Computed values

Crystal & Space group & System & Functional & Remark & Result & expt. \\
\hline
rhombohedral lithium aluminum selenide & R3m, No. 160 & - & GGA-PBEsol & doubtful & static dielectric constant κ 9 & - \\
tetragonal ordered PdIn$_{0.8}$Ga$_{0.2}$ & P4/mmm, No. 123 & - & r²SCAN & - & enthalpy of formation -0.6 eV/atom & - \\
monoclinic ZnFeSi$_{2}$O$_{6}$ & C2/c, No. 15 & - & r2SCAN+U & - & calculated density 4.01 g cm⁻³; E$_{compound}$ − E$_{competing}$ phases 13 meV atom⁻¹ & - \\
orthorhombic Li$_{2}$CdBr$_{4}$ & Pmn2$_{1}$, No. 31 & - & r2SCAN, of the electrons alone, at long wavelengths & - & double refraction 0.012; refractive index 1.744 & - \\
TbMg & Pm-3m & - & GGA-PBE & 4f moments left out & magnetization M 0.0 μB/atom & - \\
hexagonal YPd$_{3}$Be$_{2}$ & P6/mmm, No. 191 & - & r²SCAN & - & magnetization M 0.0 μB/atom & - \\
cubic monocalcium aluminate & Fd-3m, No. 227 & - & r²SCAN & - & shear modulus μ 51 GPa; Young's modulus 140 GPa & - \\
galena (lead sulfide) & Fm-3m, No. 225 & - & SevenNet-0 (machine-learned potential) & - & volume 27 Å³ per atom & volume = 25.91 Å³/atom (150 K, diffraction) \\
zinc-blende cadmium telluride & - & ε$_{biax}$ = -2% in the (001) plane & LAK & - & calculated lowest direct bandgap 1.109 eV & unstrained CdTe (zincblende, F-43m): band gap = 1.4 eV \\
monoclinic zinc hydroxyfluoride & Cc, No. 9 & - & r2SCAN, of the electrons alone, at long wavelengths & - & refractive index 1.495; double refraction 0.059 & - \\
orthorhombic NbWAl$_{6}$ & Cmmm, No. 65 & - & r²SCAN & - & lowest zone-center optical phonon frequency (negative if imaginary) 93.22 cm⁻¹; electron-phonon coupling strength λ 0.582; electron mean free path at room temperature 4.985 nm & - \\
monoclinic RbNi$_{3}$O$_{6}$ & C2/m, No. 12 & - & r²SCAN & - & calculated minimum vertical gap between the valence and conduction bands 0.56 eV & - \\
wurtzite zinc sulfide & - & uniaxial [0001] strain of -3% & GGA-PBE & - & reciprocal of the direction-averaged inverse hole effective mass 0.388 m0; strain energy E$_{s}$ 7.139 meV atom⁻¹; uniaxial stress (tension positive) -3.550 GPa & unstrained ZnS (P63mc): hole mass = 0.49 m_e (in the basal plane, top) \\
orthorhombic AgZn$_{2}$InS$_{4}$ & Pmn2$_{1}$, No. 31 & - & r²SCAN & - & calculated density 4.56 g cm⁻³; E$_{compound}$ − E$_{competing}$ phases 14 meV atom⁻¹; cohesive energy of the solid 3.27 eV/atom & - \\
tetragonal bismuth oxysulfide & I4/mmm, No. 139 & - & HSE & - & calculated band gap 1.6 eV & - \\
cubic molybdenum & Im-3m, No. 229 & - & RPBE & - & electronic density of states near the Fermi level (within about 0.4 eV) 0.633 states/eV per atom & - \\